ordered MgTe0.5S0.5 [I-42d] was studied in hybrid DFT (HSE06), where its calculated minimum vertical gap between the valence and conduction bands equals 3.40 eV.
KBC4N4 [I41/a] was studied in DFT (r2SCAN), where its magnetic moment per atom equals 0.00 Bohr magnetons per atom.
Measurements on SiO2 (P42/mnm) find a bulk modulus of 308 GPa (Brillouin scattering). Within DFT (r2SCAN), stishovite (SiO2) [P42/mnm] is found to have a bulk modulus K of 311 GPa.
Pd3H4 [Pm-3m] was studied in DFT (r2SCAN), where its ΔH_f equals -0.03 eV atom⁻¹.
HgNa [Pm-3m] was studied in DFT (r2SCAN), where its transparency bandwidth above the lowest plasmon energy equals 0.15 eV, its width of the photon-energy range with indefinite permittivity equals 0.00 eV, its CIELAB chroma equals 48, its L* value equals 97, its redness (a*) equals -17 and its color coordinate b* equals 45.
Within r2SCAN+U, FeTiO5P [C2/m] is found to have a ΔH_f of -2.53 eV atom⁻¹.
Within phonons alone in PBEsol, at 300 K, Sc2H3 [P-4m2] is found to have an electron mean free path at 300 K of 7.7 nm.
Sc11Er5O24 [P-1] was studied in DFT (PBEsol) (remark: 4f moments left out), where its magnetic moment per atom equals 0.00 Bohr magnetons per atom.
Within DFT (PBE), Ta2Os5IrB [P4/nmm] is found to have a volume per atom of 14.3 Å3/atom.
Within DFT (r2SCAN), AlTi2ZrH [P4/mmm] is found to have a magnetic moment per atom of 0.00 Bohr magnetons per atom.
WNb [Pm-3m] was studied in DFT (PBEsol), where its volumetric mass density equals 13.97 g/cc, its average nearest-neighbor distance equals 2.775 Å, its average distance from Nb to its 8 nearest neighbors equals 2.775 Å and its average distance from W to its 8 nearest neighbors equals 2.775 Å.
Within hybrid DFT (HSE06), Zn2CdS3 [P3m1] is found to have a calculated electronic band gap of 2.68 eV.
In experiments on ZnP2 (P43212), the volume is 19.82 Å³/atom (diffraction). Within DFT (r2SCAN), zinc diphosphide (ZnP2) [Pna21] is found to have a volume per atom of 19.6 Å3/atom.
sodium hydroxide (NaOH) [P21] was studied in r2SCAN+rVV10, where its energy relative to the most stable decomposition products equals -143 meV per atom.
Within DFT (PBE), a substitutional S impurity at the C site (S_C) in Re2C [P63/mmc] (1 in every 8 substituted) is found to have an electronic density of states near the Fermi level (within about 0.4 eV) of 0.285 states/eV per atom.
Within r2SCAN+rVV10, chromium trioxide (CrO3) [C2/m] is found to have a magnetic moment per atom of 0.00 Bohr magnetons per atom.
omeiite (OsAs2) [Pnnm] was studied in DFT (PBEsol), where its S-wave velocity of the polycrystalline material equals 3.384 km s⁻¹ and its θ_D from elastic constants equals 434.6 K.
Within RPBE, WVCS [R3m] is found to have a ΔH_f of -0.28 eV atom⁻¹.
cadmium metagermanate ilmenite [R-3] was studied in DFT (r2SCAN), where its Fröhlich α_e equals 1.10, its large electron polaron binding energy equals 74.6 meV, its mean longitudinal optical phonon energy ħω_LO equals 67 meV, its ε_∞ (polaron model input) equals 4.21 and its static dielectric constant ε_0 in the Fröhlich polaron model equals 12.5.
Within Boltzmann equation in PET-MAD, on a structure that the potential relaxed and DFT didn't, Cs2AgAuO2 [Fmmm] (temperature: 300) is found to have a ratio of coherences' conductivity κ_C to total lattice thermal conductivity at 300 K (Boltzmann equation, machine-learned force field) of 11 %, a four-phonon scattering fraction for heat-carrying phonons at 300 K (BTE, MLIP) of 10 % and a MLIP-BTE mean free path Λ_50 at 50% thermal conductivity accumulation at 300 K of 12.6 nm.
Within DFT (r2SCAN), ordered Sr0.5Ca0.5Ga1.5Al0.5 [P3m1] is found to have a calculated electronic band gap of 0.00 eV.
Within DFT (r2SCAN), Be2LaH7 [Cm] is found to have a volume per atom of 8.7 Å3/atom.
LiPtBi [F-43m] was studied in r2SCAN+rVV10, where its magnetic moment per atom equals 0.00 Bohr magnetons per atom.
Within DFT (PBE), Al3Rh [Pm-3m] is found to have a lowest optical phonon frequency at Γ (imaginary shown as negative) of 129.9 cm^-1.
Within r2SCAN+rVV10, PtCs6S2 [P-3m1] is found to have a volumetric mass density of 4.49 g/cc, an energy relative to the most stable decomposition products of 21 meV per atom and an E_coh per atom of 2.75 eV atom⁻¹.
rock-salt TiN [Fm-3m] was studied in DFT (PBEsol) (remark: without LO-TO splitting), where its ω_max(Γ) equals 534 cm^-1.
NbCuO3 [C2/m] was studied in DFT (PBE), where its volumetric mass density equals 4.68 g/cc, its energy relative to the most stable decomposition products equals 24 meV per atom and its E_coh per atom equals 5.94 eV atom⁻¹.
Pd2CuIn [I4/mmm] was studied in DFT (r2SCAN), where its magnetic moment per atom equals 0.00 Bohr magnetons per atom.
Mn3MgS4 [Pm-3m] was studied in DFT (r2SCAN), where its m_e* equals 1.68 m0.
Measurements on AlSb (F-43m) find a static permittivity of 11.5. zinc-blende aluminum antimonide was studied in RPBE+D4, where its low-frequency dielectric constant equals 12.4.
CuAgTl2Te2 [P4/nmm] was studied in DFT (r2SCAN), where its ΔH_f equals -0.21 eV atom⁻¹.
Within hybrid DFT (HSE06), Cu2MgCaAs2 [P4/nmm] is found to have a ΔH_f of -0.66 eV atom⁻¹.